[r²SCAN] SnSi3Ge6 (Cm), at 2 GPa (remark: without LO-TO splitting): highest zone-center phonon frequency = 412 cm⁻¹
[r²SCAN] MgSc2HfO6 (R3) (remark: without LO-TO splitting): highest zone-center phonon frequency = 676 cm⁻¹
[PET-OMat-S (machine-learned potential)] cubic BAs, ε_[110] = +0.8%, uniaxial (remark: without LO-TO splitting): highest zone-center phonon frequency = 686 cm⁻¹ [measured: unstrained BAs (zinc blende, F-43m): highest zone-centre phonon = 698 cm⁻¹ (single crystal, 294 K, Raman spectroscopy)]
[r²SCAN] Zr3SnO4F6 (Fm-3m) (remark: has imaginary modes; without LO-TO splitting): highest zone-center phonon frequency = 660 cm⁻¹
[GGA-PBEsol] In4Al3PAs6 (R3m) (remark: without LO-TO splitting): highest zone-center phonon frequency = 376 cm⁻¹
[r²SCAN] Ce4Mn4SiGe3 (I4mm), at 20 GPa (remark: without LO-TO splitting): highest zone-center phonon frequency = 418 cm⁻¹
[GGA-PBEsol] Mg2Pd3Sb (P-3m1), +2.4% equibiaxial strain in (0001), other strain components zero (remark: without LO-TO splitting): highest zone-center phonon frequency = 253 cm⁻¹
[MEAM (force field)] L12 FePt3, ε_[110] = -1.5%, uniaxial (remark: not the ground state; without LO-TO splitting): highest zone-center phonon frequency = 221 cm⁻¹
[r²SCAN] Ti4Zn (I4/mmm) (remark: without LO-TO splitting): highest zone-center phonon frequency = 250 cm⁻¹
[PET-MAD-S 1.6 (machine-learned potential)] MgLaY (I4mm), +3.38% shear, axes [110] and [001] (remark: without LO-TO splitting): highest zone-center phonon frequency = 218 cm⁻¹
[r²SCAN] antifluorite Mg2Si, (111) in-plane biaxial strain of -1% (remark: without LO-TO splitting): highest zone-center phonon frequency = 300 cm⁻¹ [measured: unstrained Mg2Si (Fm-3m): highest zone-centre phonon = 267 cm⁻¹ (at 300 K)]
[GGA-PBEsol] Cu2Sc2STe3 (C2) (remark: without LO-TO splitting): highest zone-center phonon frequency = 380 cm⁻¹
[GGA-PBEsol] IrIn2 (C2/m), (001) in-plane biaxial strain of +4.5% (remark: without LO-TO splitting): highest zone-center phonon frequency = 170 cm⁻¹
[GGA-PBEsol] YAgSe2 (P2/m), on the lattice of YAgS2 (remark: without LO-TO splitting): highest zone-center phonon frequency = 259 cm⁻¹
[r²SCAN] InGa5As6 (R3) (remark: without LO-TO splitting): highest zone-center phonon frequency = 266 cm⁻¹
[r2SCAN+U] Ca3FeRhO6 (R-3c) (remark: without LO-TO splitting): highest zone-center phonon frequency = 660 cm⁻¹
[vdW-DF3-opt2] TlCl (Pm-3m) (remark: without LO-TO splitting): highest zone-center phonon frequency = 59 cm⁻¹ [measured: zone-centre TO phonon = 63 cm⁻¹ (infrared reflectivity oscillator fit)]
[r²SCAN] RuPt (P4/mmm), +3.38% shear, axes [001] and [100] (remark: without LO-TO splitting): highest zone-center phonon frequency = 213 cm⁻¹
[MACE-MPA-0+D3(BJ) (machine-learned potential)] BeHg3Se3Te (Amm2) (remark: without LO-TO splitting): highest zone-center phonon frequency = 396 cm⁻¹
[PET-OMat-S (machine-learned potential)] MnCo2Ge (Fm-3m), at 2.5 GPa (remark: without LO-TO splitting): highest zone-center phonon frequency = 271 cm⁻¹
[PET-OMAD-S (machine-learned potential)] Sc2InYN4 (Cmmm) (remark: without LO-TO splitting): highest zone-center phonon frequency = 623 cm⁻¹
[r²SCAN] BaTiV2O8 (C2/m) (remark: without LO-TO splitting): highest zone-center phonon frequency = 964 cm⁻¹
[r²SCAN] CaZnTi2O6 (C2/c) (remark: without LO-TO splitting): highest zone-center phonon frequency = 845 cm⁻¹
[GGA-PBEsol] Co2HfSi2 (I4/mmm), +2.4% shear, axes [100] and [001] (remark: without LO-TO splitting): highest zone-center phonon frequency = 533 cm⁻¹